DFT results

monoclinic NaLiTlF5 (C2/c) by DFT-r2SCAN => hole mass (at 3° from a) 3.7 m_e, hole mass (along b) 18 m_e, hole mass (at 3° from the normal to the ab plane) 46 m_e
triclinic Ni5Cu2Zn2 (P-1) by DFT-r2SCAN => states at the Fermi level per eV per atom of its element (Ni 3d) 1.28, states at the Fermi level per eV per atom of its element (Cu 3d) 0.19, states at the Fermi level per eV per atom of its element (Zn 3d) 0.009
rhombohedral Sr3ScCrO6 (R-3c) by r2SCAN+U => highest phonon frequency 628 cm-1, mean phonon frequency 312 cm-1, Debye temperature of the mean phonon frequency 598 K, widest phonon gap 0 cm-1, zero point energy 58.0 meV/atom, isochoric specific heat at 298 K 0.489 J/(g K)
tetragonal Y2MnRu5B2 (P4/mbm) by DFT-r2SCAN => site moments (Mn) 3.47 μB
trigonal Sc3HfSn2C2 (P3m1) by DFT-r2SCAN => nearest neighbours (Hf–C) 2.26 Å, nearest neighbours (Sc–C) 2.28 Å, nearest neighbours (Hf–Sn) 3.09 Å, nearest neighbours (Sc–Sn) 3.12 Å
monoclinic Tl2LaYS4 (P2/m) by r2SCAN+rVV10 => mean electron mass 1.20 electron masses
orthorhombic SrMg5In6 (Cmmm) by DFT-r2SCAN => absorption of a small sphere in water (400 to 700 nm) 11 μm²/μm³, absorption of a small sphere in water (700 to 1350 nm) 2.1 μm²/μm³
WTi2VC4 (R3m), (11-20) surface, 6.0 Å film by SOGGA => work function 4.1 eV
FeCoRh4 (P4/mmm) by DFT-r2SCAN => nearest neighbours (Co–Rh) 2.57 Å, nearest neighbours (Fe–Rh) 2.58 Å
hcp Lu by DFT-r2SCAN => shear modulus 36.5 GPa, Young's modulus 87.5 GPa, Poisson ratio 0.20, density 9.92 g/cm³, hydrostatic bulk modulus 48.4 GPa, universal anisotropy index 0.07 [experiment: shear modulus = 27.2 GPa (hcp, 300 K), Young's modulus = 68.4 GPa (hcp, 300 K), Poisson's ratio = 0.265, density = 9.849 g/cm³ (hexagonal, 293 K), bulk modulus = 47.4 GPa (298 K)]
CaY3Mg4 (P4/mmm) by DFT-r2SCAN => plasma frequency 3.23 eV, rms Fermi velocity 4.12 ×10⁵ m/s, resistivity times mean free path 21.0 ×10⁻¹⁶ Ω m², lowest plasma frequency 3.06 eV, highest plasma frequency 3.55 eV, resistivity times mean free path along best axis 17.7 ×10⁻¹⁶ Ω m²
AgCuRuO4 (Imma) by DFT-r2SCAN => bulk modulus 130 GPa
Ba12Ag6Al (Im-3) by DFT-r2SCAN => mean Bader basin volume (Ba) 38.8 Å³, mean Bader basin volume (Ag) 41.2 Å³, mean Bader basin volume (Al) 68.8 Å³
orthorhombic MnV2O5 (Cmcm) by DFT-r2SCAN => energy of formation -2.5 eV per atom
trigonal HfSnPtS6 (P-31c) by r2SCAN+rVV10 => lattice constant a 6.204 Å, lattice constant c 11.92 Å, density 5.725 g/cm³, mean distance to the nearest neighbour 2.442 Å
rhombohedral InS (R-3m) by r2SCAN+rVV10 => volume 26 Å³ per atom [experiment: InS (Pnnm): volume = 23.29 Å³/atom (diffraction)]
Fr4OCl2, (100)-cut slab, about 14 Å thick (on the ordered crystal's own axes), with Cs for the outermost Fr by optPBE-vdW => ionization potential 2.4 eV
Sr(111) on NbC(110) (rock salt structure) by r2SCAN+rVV10 => work of separation 2.60 J/m², work of adhesion (at most twice the metal's surface energy) 0.86 J/m², contact angle 0 degrees, spacing 2.06 Å
monoclinic Ga2O3, Sn_Ga–In_Ga center by PBE0 => binding energy (positive if they attract) (In_Ga(0) + Sn_Ga(+1) → In_Ga–Sn_Ga(+1)) -0.01 eV
monoclinic KLuP2O7 (P2_1/c) by DFT-r2SCAN => quadrupole coupling size (Lu) 763 MHz, highest NQR line (Lu) 156 MHz
orthorhombic Ni5HfO4(BO3)2 (Pnma) by r2SCAN+U => nearest neighbours (B–O) 1.37 Å, nearest neighbours (Ni–O) 1.96 Å, nearest neighbours (Hf–O) 2.02 Å
LiEu3SiO4Cl3 (Pmna) by DFT-r2SCAN => other spins edge below the valence band top 4.46 eV, other spins edge above the conduction band bottom 0.39 eV
Co3IrPt4 (P-3m1) by DFT-r2SCAN => largest atomic moment 2.21 μB, magnetisation 0.00 T, size of the spin polarisation at Fermi level 0.00 %, lead of parallel spins over the best other order -6 meV per magnetic atom
tetragonal Ru2ZrSn (P4/mmm) by DFT-r2SCAN => shear modulus 100 GPa, Young's modulus 258 GPa, Poisson ratio 0.29, density 10.3 g/cm³, hydrostatic bulk modulus 204 GPa, universal anisotropy index 0.11
Pb2WO5 (C2/m) by DFT-r2SCAN => mean Bader basin volume (Pb) 23.3 Å³, mean Bader basin volume (W) 11.8 Å³, mean Bader basin volume (O) 16.5 Å³
cubic V3Al (Pm-3n), Cr_Al defect, 1 in 8 by DFT-PBEsol => substitution energy 0.0 eV
rhombohedral Th3PuO8 (R-3m) by r2SCAN+U => sizes of spin moments (with spin-orbit coupling, Pu) 3.51 μB, net spin moment (with spin-orbit coupling) 3.86 μB per formula unit
CsLiPuCl5 (C2/c) by r2SCAN+rVV10 => magnetisation 0.23 T
junction between Al0.125Ga0.875As0.4375Sb0.5625 and In0.5625Al0.4375As, strained to InP (001) by HSE06+SOC => electron barrier from the first layer into the second -0.204 eV, hole barrier from the first layer into the second 0.636 eV, calculated first layer's gap 0.861 eV, calculated second layer's gap 1.29 eV
Ba2BiFeS5 (Pnma) by DFT-PBE => lattice constant a 12.216 Å, lattice constant b 8.896 Å, lattice constant c 9.044 Å [experiment: a = 12.121, b = 8.913, c = 8.837 Å (293 K, diffraction, on the paper's own axes)]
zinc-blende CdTe (F-43m), on the r2SCAN+rVV10 structure by DD-r2SCANH with spin-orbit coupling => calculated least direct gap 1.59 eV [experiment: band gap = 1.44 eV (cubic, direct)]
tetragonal FrGdS4 (P4/nbm) by r2SCAN+rVV10 => electron mass (in the ab plane) 0.50 m_e, electron mass (along c) 3.5 m_e